Simulation summary

Crystal  Symmetry  Case  Method  Remark  Result  measured
KLiSi2O5  P21  -  GW (G0W0 from r2SCAN)  -  calculated Eg 8.5 eV  -
cubic ordered CdTe0.25Se0.75  P-43m  hole-type charge carriers  HSE06 + spin-orbit coupling  -  thermopower S with 1e+18 carriers/cm³ at 900 K 651 uV/K; thermopower S with 1e+19 carriers/cm³ at 900 K 454 uV/K; thermopower S with 1e+20 carriers/cm³ at 900 K 263 uV/K; thermopower S with 1e+21 carriers/cm³ at 900 K 113 uV/K  -
orthorhombic Cu2CdSiSe3S  Pmn21  -  r2SCAN+rVV10  -  formation energy per atom -0.5 eV atom⁻¹  -
tetragonal Li2Sc2PdPtAl2  P-4m2  -  r2SCAN  -  NN Li–Al separation 2.73 angstrom; NN Pt–Al separation 2.73 angstrom; NN Li–Sc separation 2.74 angstrom; NN Sc–Pd separation 2.75 angstrom  -
hexagonal MoP (molybdenum phosphide)  P63/mmc  -  PET-OMAD-S (machine-learned potential)  -  Debye temperature from elastic constants 560.6 K  MoP (hexagonal WC-type, P-6m2): Debye temperature 573 K (single crystal, calorimetric, specific heat)
rhombohedral Ga2O3(10-11)/tetragonal GeO2(101) interface  -  -  r2SCAN+rVV10  -  shortest nearest-neighbour distance across the interface 1.90 angstrom  -
hexagonal Ba2Cu6P3(10-10) slab  P-62m  thickness t = 20.0 Å  PBEsol  doubtful: the cells may differ in a second way, such as a distortion that only some of them made, so their differences needn't come from the stated change  surface energy 0.5 J/m^2  -
Ba3Zn2  P4/mmm  -  r2SCAN  -  NN Ba–Zn separation 3.48 angstrom; Ba–Ba nearest-neighbor distance 3.96 angstrom  -
rhombohedral CaWF6  R-3  -  r2SCAN+U  -  energy above the convex hull 0.0 meV/atom; calculated density 4.23 g/cc  -
Ti2Pt2Ni2InAl  P-4m2  at 9 GPa  r2SCAN  -  lowest zone-center optical phonon frequency (negative if imaginary) 78.03 1/cm  -
rhombohedral Hf2CAs  R3m  -  r2SCAN  -  interband part of Im ε(ω) at a photon energy of 3 eV 14; interband part of Im ε(ω) at a photon energy of 5 eV 11  -
Wadsley–Roth Nb9O21(PO4)  I-4  substitutional Mo on the Nb site, Wyckoff position 8g (0.11, 0.22, -0.01)  r2SCAN with HSE06 band edges  further charges may be stable; By its imaginary polar vibration the perfect crystal would distort at 0 K, and these numbers are for the undistorted form  (0/+1) defect level above the top of the valence band 2.91 eV  -